Simulation summary

Compound, Space group, Functional, Equilibrium volume at room temperature [Å³ per atom], Crystal density (300 K) [g/cm3], Bulk modulus without zero-point or thermal effects [GPa], Bulk modulus at 0 K [GPa], Bulk modulus at room temperature [GPa], Heat capacity at constant pressure (T = 300 K) [J/(mol K)], experimental value
V2MgO4, I4_1/a, r2SCAN+U, 10.80, 4.18, 176, 172, 171, 128.8, "V2MgO4 (Fd-3m): volume 10.66 Å³/atom (diffraction); V2MgO4 (magnesiocoulsonite, Fd-3m): density 4.31 g/cm³"
9R-BaMnO3, R-3m, r2SCAN+U, 13.16, 6.06, 117, 113, 110, 99.5, "volume 12.93 Å³/atom (diffraction); BaMnO3 (β, hexagonal, P63/mmc): density 6.11 g/cm³ (X-ray density)"
SrAlSi, P-6m2, DFT-r2SCAN, 25.28, 3.12, 52, 51, 50, 70.2, -
Pt2Te3, R-3m, r2SCAN+rVV10, 24.23, 10.59, 51, 50, 45, 122.5, volume 23.54 Å³/atom (diffraction)